First-principles data

cubic calcium difluoride, at 5 GPa | DFT (LDA) | calculated smallest valence-to-conduction band gap at the same k-point 7.606 eV [experiment: CaF2 (Fm-3m) at ambient pressure: smallest direct gap 12.1 eV (far-UV reflectance)]
MnScO3 [P2_1/c] | r²SCAN+U | calculated bandgap 1.03 eV
barium zinc oxysulfide [Cmcm] | DFT-r2SCAN | calculated smallest direct band-gap energy Eg,dir 2.98 eV
NaLuHg2O4 [P2/m] | DFT-r2SCAN | ω_max(Γ) without LO-TO splitting 702 1/cm | Raman shift of the most intense peak 702 1/cm | Raman efficiency of the most intense line above 50 cm⁻¹ 1365.8 10⁻⁹ per cm and steradian | combined scattering efficiency of all Raman peaks above 50 cm⁻¹ (longitudinal optical phonons omitted) 1937.0 10⁻⁹ per cm and steradian | area of the strongest Raman peak normalized to the total area above 50 cm⁻¹ (LO phonons omitted) 71 %
NbP4 [C2/c] | DFT-r2SCAN | formation energy per atom -0.42 eV per atom
cerium(IV) germanate [I4_1/amd] | DFT-HSE06 | calculated bandgap 3.33 eV
SbAuPdSn [P3m1] | DFT-r2SCAN | volume per atom 21.8 Å³ per atom
CsFe2O4 [P-1] | r²SCAN+U | density 4.73 g/cc | energy above the lowest-energy combination of other phases 59 meV per atom
Ti2NbCN2 [P3m1] | DFT-PBE | volume per atom 10.2 Å³ per atom
thorium(IV) selenide [P2_1/m] | DFT-HSE06 | calculated smallest direct band-gap energy Eg,dir 2.92 eV
W [Im-3m] | DFT (LDA) | volume per atom 15.4 Å³ per atom [experiment: volume 15.85 Å³/atom (298 K, diffraction)]
LuIr2BeB [I4mm] | DFT-r2SCAN | volume per atom 13.8 Å³ per atom
Na2Ti3Cl8 [R-3m] | DFT-PBE | density 2.57 g/cc | energy above the lowest-energy combination of other phases 102 meV per atom | energy of cohesion 3.81 eV per atom | D(EF) 0.86 per eV per atom
3C-carborundum [F-43m], +2% biaxial strain in the (110) plane | SCAN | harmonic average of the effective mass of holes over crystal directions 0.476 mₑ | total energy per atom referenced to zero strain 13.81 meV per atom | average of the two in-plane principal stresses (tension taken as positive) 11.07 GPa [experiment: unstrained SiC (3C, F-43m): hole mass 0.45 m_e]
sodium aluminum tetrafluoride [R-3m] | r²SCAN, of the electrons alone, at long wavelengths | refractive index 1.313 | n_max − n_min 0.009
WC-type tantalum monocarbide [P-6m2] | DFT-PBEsol | elastic constant C13 149.8 GPa | elastic constant C33 786.0 GPa | elastic constant C44 86.88 GPa | Poisson's ratio (Hill) 0.296 | longitudinal sound speed in the polycrystalline material 5.988 km s⁻¹ | isotropic aggregate VS 3.222 km s⁻¹ [experiment: TaC (face centered cubic, Fm-3m): Poisson's ratio 0.24]